Computed values

1. SrMgZnN2 [P3m1], gap: G0W0, wavelength: 193, period: 100, width: 30, height: 150: r2SCAN with the gap of G0W0@r2SCAN, with independent particles 193 nm refractive index (RI) of the film 2.25, 193 nm k value of the film 1.19
2. FeCo2Zn [Fm-3m]: BEEF-vdW bulk modulus K 163 GPa
3. Li15AgTa16O48 [P-1]: r2SCANh theoretical E_gap with SO coupling 3.18 eV, density 7.15 g/cm³, energy relative to the most stable decomposition products 111 meV per atom
4. Na3P3O9·6H2O [P-1]: r2SCAN+rVV10 electron effective mass m_e* at 21° to [110] 0.56 m_e, electron effective mass m_e* at 18° to [1−11] 0.57 m_e, electron effective mass m_e* at 22° to [1−1−1] 0.59 m_e
5. SrNbO3 [Pnma], at 300 K: DFT-r2SCAN force from third-order IFCs as % of that from second-order IFCs at classical thermal displacements 14, % of heat-carrying phonon scattering from 4ph processes 12, percentage contribution of tunneling to thermal conductivity 11
6. YSnSe [I4/mmm]: r2SCAN+rVV10 plasma energy 5.04 eV, square root of the mean-square Fermi velocity 8.07 ×10⁵ m/s, resistivity–mean free path product (ρλ) 19.1 ×10⁻¹⁶ Ω m², lowest plasma frequency ω_p 1.46 eV, max. plasma freq. 6.09 eV, ρλ product along the best axis 13.5 ×10⁻¹⁶ Ω m²
7. Ca3AuSn3 [C2/m]: DFT-r2SCAN 5d orbital population per Au atom (occupied states) 9.7, mean energy of the filled gold 5d states measured from the Fermi level -4.92 eV, 5s orbital population per Sn atom (occupied states) 1.6, mean energy of the filled tin 5s states measured from the Fermi level -7.43 eV, 5p orbital population per Sn atom (occupied states) 3.6, mean energy of the filled tin 5p states measured from the Fermi level -2.27 eV
8. Gd0.25Ho0.75TaO4 [P2/c], random alloy: DFT-HSE06 (remark: 4f levels left out) theoretical bandgap energy 5.69 eV
9. Mg(ClO4)2·4H2O [C2/m]: r2SCAN+rVV10 ΔE_hull 36 meV per atom, cohesive energy (E_coh) 3.36 eV/atom, density 2.06 g/cm³
10. ZnGa5Al2 [P-1]: DFT-r2SCAN principal component of the electric field gradient at the zinc site 0.93 ×10²¹ V/m², electric field gradient asymmetry η at the zinc nucleus 0.38, size of the Zn NMR quadrupolar coupling C_Q 2.75 MHz, highest Zn NQR frequency 0.804 MHz
11. amorphous Ge39S22Sb12Se27: r2SCAN+rVV10 (remark: a learned potential made the glass; this method failed its lab check; its conductivities tend to be low) Allen-Feldman thermal conductivity at 300 K 0.195 W m⁻¹ K⁻¹, heat diffusivity at 300 K 0.132 mm²/s
12. Ta2W [I4/mmm]: the Boltzmann equation for a metal (r2SCAN, scaled by Ziman's formula, with PBEsol's spin-orbit correction) electron-phonon resistivity at 77 K in the Ziman approximation 1.99 uOhm cm
13. Lu2Zr2S7 [Fd-3m], on the lattice of La2Zr2S7: DFT-r2SCAN theoretical bandgap energy 0.99 eV
14. Rb3RuO3 [Cmcm]: r2SCAN shifted to the HSE06 gap theoretical energy difference ΔE (absorption onset minus band gap) 0.06 eV, E_onset (direct absorption, α = 10/μm) 2.55 eV, direct optical absorption coefficient α at λ = 589 nm 0.00 per μm, limiting efficiency of a 0.5-micrometre-thick solar cell based on the direct absorption spectrum 6.3 %
15. KTl2InBr4 [P2/m]: r2SCAN+rVV10 indium 5s band centre (filled states only, valence band top at zero) -2.79 eV, 5p orbital population per In atom (occupied states) 0.9, 4p orbital population per Br atom (occupied states) 5.5, bromine 4p band centre (filled states only, valence band top at zero) -2.69 eV
16. LiEu2Fe2N3 [C2/c]: DFT-r2SCAN K/μ 1.63, longitudinal acoustic velocity 4.80 km/s, sound velocity v_T (shear mode) 2.79 km/s, average elastic wave velocity v_m 3.09 km/s, Debye temperature (Θ_D) 380 K, theoretical minimum κ_L 0.98 W m⁻¹ K⁻¹
17. Rb2ZrTe3 [P21/c]: r2SCAN+rVV10 n-type DOS effective mass 1.1 m_e, conduction-band effective DOS at 300 K 3.1e+19 cm^-3, energy separation to the next conduction band 0.02 eV, effective mass of a hole (m*_h) 0.99 m_e, hole density-of-states effective mass 4.1 m_e, effective density of states in the valence band at 300 K 2.1e+20 cm^-3
18. Zr3Ru2Ir [P4/mmm]: DFT-r2SCAN closest Zr–Ru contact distance 2.82 Å, closest Zr–Ir contact distance 2.83 Å
19. Ba3SrMo4O16 [P1], n-type carriers: r2SCAN + SOC S at carrier concentration 1e+18 cm⁻³ and T = 300 K -650 μV K⁻¹, S at carrier concentration 1e+19 cm⁻³ and T = 300 K -452 μV K⁻¹, S at carrier concentration 1e+20 cm⁻³ and T = 300 K -256 μV K⁻¹, S at carrier concentration 1e+21 cm⁻³ and T = 300 K -75 μV K⁻¹
20. Mg4Ag3Al [P4/mmm]: DFT-r2SCAN plasma energy 7.13 eV, square root of the mean-square Fermi velocity 11.1 ×10⁵ m/s, resistivity–mean free path product (ρλ) 11.3 ×10⁻¹⁶ Ω m², lowest plasma frequency ω_p 7.00 eV, max. plasma freq. 7.20 eV, ρλ product along the best axis 11.1 ×10⁻¹⁶ Ω m²
21. Na2Nb3Cl9 [C2/m]: DFT-r2SCAN closest Nb–Cl contact distance 2.45 Å, closest Na–Cl contact distance 2.82 Å
22. GaAl3N4 [P21], Ge atom occupying an Al lattice site (site 2 of 3), 1 in 12: DFT-r2SCAN theoretical largest gap near E_F 3.614 eV, theoretical E_LUMO − E_HOMO 0.000 eV [measured: GaAl3N4 (alloy, P63mc): band gap 5.2 eV (film, doped, 295 K, photoluminescence)]
23. AuIn2 [Fm-3m]: DFT-r2SCAN bulk modulus K 68 GPa
24. CdHgMg5S7 [R3m]: PET-OMAD-S+D3(BJ) (machine-learned potential) elastic stiffness coefficient c44 13.85 GPa, Poisson's ratio from the Hill-averaged bulk and shear moduli 0.384, longitudinal wave speed c_L in a polycrystal 4.836 km/s, isotropic aggregate V_S 2.101 km/s, Debye temperature derived from elastic moduli 250.1 K
25. Zn2GeSe4 [I-4]: DFT-r2SCAN (remark: signs depend on the cell's orientation) r63^ion -0.11 pm/V, r41^ion 0.13 pm/V, r51^ion 0.43 pm/V, r13^ion -0.03 pm/V
26. Pd8SnGe2 [C2/m]: DFT-r2SCAN absorption cross section per unit volume of a small sphere in water from 400 to 700 nm 21 μm²/μm³, absorption cross section per unit volume of a small sphere in water from 700 to 1350 nm 5.7 μm²/μm³
27. Pb4CdTe5 [P-6m2]: DFT-r2SCAN density 6.360 g/cm³, average nearest-neighbor distance 3.121 Å, a-axis lattice constant 5.434 Å, c 32.25 Å, mean Pb-site bond distance (CN = 4) 3.160 Å
28. Ca11SnSb9 [Iba2]: r2SCAN+rVV10 mean energy of the filled antimony 5p states measured from the Fermi level -2.62 eV
29. Cu2CdSiTe2Se2 [Fmm2], (113) surface, ending in Te over Si, from the bulk band edges: r2SCAN+rVV10 surface ionization energy 4.79 eV
30. Lu6Ge4O17 [P2/c]: DFT-HSE06 mean atomic volume 13.7 A^3/atom [measured: volume 13.47 Å³/atom (diffraction)]
31. TiTa3Nb2C3 [P3m1]: DFT-HSE06 mean density of states in a window of roughly ±0.2 eV centred on E_F 0.361 states/eV per atom
32. Ta3Nb5 [P4/mmm], neutral Nb-site vacancy (site 3 of 3), 32-atom cell: DFT-r2SCAN average outward relaxation of the first-neighbor shell around the defect -0.028 Å, largest displacement magnitude among host-lattice atoms 0.049 Å